Calculated properties

With DFT (PBEsol), we obtain for rock-salt ZrC (space group Fm-3m) (+3% biaxial strain in the (001) plane, other dimensions held) a softest optical mode frequency at q = 0 (negative if unstable) of 356.1 cm^-1, a phonon-limited basal-plane resistivity at 300 K of 22.72 uOhm cm, a c-axis electron-phonon resistivity at 300 K of 20.21 uOhm cm, an electron-phonon coupling strength λ of 0.214 and an electron mean free path (EMFP) at 300 K of 16.34 nm. Measurements on unstrained ZrC (NaCl type (B1), Fm-3m) find a resistivity of 64 μΩ cm (298 K). Measurements on unstrained ZrC (cubic (A1), Fm-3m) find a resistivity of 42 μΩ cm.
Calculations on hexagonal Na₃P (space group P6₃/mmc, hexagonal) (-1% equibiaxial strain in (0001)) with PET-MAD-S 1.6 (machine-learned potential) yield a softest optical mode frequency at q = 0 (negative if unstable) of 65.28 cm^-1.
Calculations on HILi₆S₂ (space group C2, monoclinic) with DFT (PBEsol) yield a softest optical mode frequency at q = 0 (negative if unstable) of 36.19 cm^-1.
With PET-OMat-S (machine-learned potential), we obtain for Ag₂Au₃ (space group P4/mmm, tetragonal) a softest optical mode frequency at q = 0 (negative if unstable) of 35.67 cm^-1.
With DFT (PBEsol), we obtain for CN₂Pb (space group R3̄m, rhombohedral) a softest optical mode frequency at q = 0 (negative if unstable) of 88.27 cm^-1.
Calculations on AuLiSn (space group P6₃/mmc, hexagonal) with DFT (PBEsol) yield a softest optical mode frequency at q = 0 (negative if unstable) of 31.16 cm^-1.
With DFT (PBEsol), we obtain for Sc3YAl2N6 (space group C2/m) a softest optical mode frequency at q = 0 (negative if unstable) of -193.8 cm^-1.
Calculations on rock-salt TaC (space group Fm-3m) (+1% biaxial strain in the (001) plane, other dimensions held) with DFT (r2SCAN) yield a softest optical mode frequency at q = 0 (negative if unstable) of 508.6 cm^-1, a phonon-limited basal-plane resistivity at 300 K of 24.80 uOhm cm, a c-axis electron-phonon resistivity at 300 K of 20.47 uOhm cm, an electron-phonon coupling strength λ of 1.095 and an electron mean free path (EMFP) at 300 K of 3.154 nm. Measurements on unstrained TaC (Fm-3m) find an electron–phonon coupling constant of 0.62. Measurements on unstrained TaC (fcc, Fm-3m) find a resistivity of 30 μΩ cm (pyrolytic deposit).
Calculations on rhombohedral LaAlO3 (space group R-3c) with DFT (PBEsol) yield a softest optical mode frequency at q = 0 (negative if unstable) of 28.98 cm^-1, an average lattice thermal conductivity at 300 K of 7.892 W m⁻¹ K⁻¹, a phonon thermal conductivity perpendicular to the c-axis at 300 K of 7.170 W m⁻¹ K⁻¹, a c-axis lattice thermal conductivity at 300 K of 9.338 W m⁻¹ K⁻¹ and an isotopically pure lattice thermal conductivity κ_pure at 300 K, averaged over x, y and z of 7.899 W m⁻¹ K⁻¹. Experiment gives it a thermal conductivity of 0.32 W/(cm K) (single crystal, substrate at superconducting YBCO bolometer operating temperature) and a thermal conductivity of 11.5 W/(m K) (295 K, dc heated bar).
Calculations on ClNPt₂ (space group P4̄m2, tetragonal) with DFT (PBEsol) yield a softest optical mode frequency at q = 0 (negative if unstable) of 101.8 cm^-1.
Calculations on HgZn2SSe2 (space group I-4m2) with DFT (PBE) yield a softest optical mode frequency at q = 0 (negative if unstable) of 29.87 cm^-1.
Calculations on WRuGe2 (space group Fm-3m) with DFT (r2SCAN) yield a softest optical mode frequency at q = 0 (negative if unstable) of 37.91 cm^-1.